Simulation summary

LiCaBi in Pnma; HSE06; calculated Eg (direct): 1.04 eV
PbThF6 in #88; HSE06; calculated Eg (direct): 6.36 eV
SiS2OF6 in #1; HSE06; calculated Eg (direct): 4.68 eV
BaBr2F in #15; HSE06; calculated Eg (direct): 3.29 eV
La2CBr2 in #166; HSE06+D3; calculated Eg (direct): 1.01 eV; density: 5.56 g/cm3; signed distance to the hull of all other phases (positive above): 166 meV atom⁻¹
Li4BrCl3 in #221; HSE06; calculated Eg (direct): 7.30 eV
KTaI6 in F-43m; HSE06; calculated Eg (direct): 1.69 eV
Rb2ZnTiO4 in Cc; r2SCAN; calculated Eg (direct): 4.47 eV
CaMg2OsH8 in P-3m1; HSE06; calculated Eg (direct): 4.68 eV
Ra3CoO5 in #186; r²SCAN+U; calculated Eg (direct): 1.86 eV
phosphorus tribromide in #148; HSE06; calculated Eg (direct): 3.94 eV
CsCu2I3 in #216; HSE06; calculated Eg (direct): 2.27 eV
yttrium orthovanadate in #141; HSE06; calculated Eg (direct): 4.49 eV; calculated band gap with SOC: 4.49 eV; vs experiment: band gap 3.8 eV (zircon, single crystal, optical absorption and reflectance), band gap 3.5 eV (host of activated phosphor)
Fe2Ga2S5 in #164; HSE06; calculated Eg (direct): 2.11 eV
ZnAlPSe in #26; r2SCAN; calculated Eg (direct): 2.78 eV
Fe6O5Cl8 in #8; r²SCAN+U; calculated Eg (direct): 2.21 eV
NaFeAlH6 in #216; PBE; calculated Eg (direct): 1.90 eV
Pr3OsI3 in #11; HSE06 (remark: 4f levels left out); calculated Eg (direct): 0.45 eV
RbBiOSe in P4/nmm; HSE06; calculated Eg (direct): 1.38 eV; density: 5.38 g/cm3; signed distance to the hull of all other phases (positive above): 82 meV atom⁻¹
Ba2AuBi in #225; PBE; calculated Eg (direct): 0.80 eV
alpha-NaFeO2-type SrHfN2 in R-3m; HSE06; calculated Eg (direct): 1.83 eV
TlScHfS4 in #36; r²SCAN+rVV10; calculated Eg (direct): 0.81 eV
KAu2P3 in #15; HSE06; calculated Eg (direct): 1.52 eV